InAl3AsSb3 [R3m] was studied in B3PW91, where its volume equals 29.3 Å³/atom.
Rb2IBrF2 [Cmcm] was studied in N12, where its volume equals 28.8 Å³/atom.
monoclinic In5KCl6 [C2/m, monoclinic] was studied in r²SCAN+rVV10, where its volume equals 29.6 Å³/atom.
La4PdAl12 [Im-3m] was studied in r²SCAN, where its volume equals 21.0 Å³/atom.
Within GGA-PBEsol, SrRhAs [P213] is found to have a volume of 22.8 Å³/atom.
Within r²SCAN, orthorhombic ScY3O6 [Cmc2_1, orthorhombic] is found to have a volume of 13.5 Å³/atom.
orthorhombic Mn3K2Po4 [Ibam, orthorhombic] was studied in r²SCAN+rVV10, where its volume equals 33.6 Å³/atom.
monoclinic PbBrI [P2_1/m, monoclinic] ((100) biaxial strain, ε = -2%) was studied in rVV10, where its volume equals 39.1 Å³/atom.
Within LAK, Ga3AlP3As [Pmm2] is found to have a volume of 21.6 Å³/atom.
Within r²SCAN+rVV10, LiBeAl3(NO2)F13 [R3m] is found to have a volume of 16.3 Å³/atom.
Within r²SCAN, monoclinic In5P3AsSb [Cm, monoclinic] ((001) biaxial strain, ε = +0.75%) is found to have a volume of 28.2 Å³/atom.
cubic cobalt(II,III) oxide was studied in r²SCAN+U+rVV10, where its volume equals 9.4 Å³/atom. Experimentally, it has a volume of 9.37 Å³/atom (diffraction).
orthorhombic Ni5Si [Cmmm, orthorhombic] (FM spin arrangement) was studied in r²SCAN, where its volume equals 10.5 Å³/atom.
orthorhombic AuAg2La2 [Amm2, orthorhombic] was studied in r²SCAN, where its volume equals 25.9 Å³/atom.
Within PET-OMAD-S (machine-learned potential), hexagonal Sn2Al3PtCa3 [P-62m, hexagonal] is found to have a volume of 22.0 Å³/atom.
monoclinic ZrLi3Cl7 [Cm, monoclinic] was studied in r²SCAN+rVV10, where its volume equals 27.0 Å³/atom.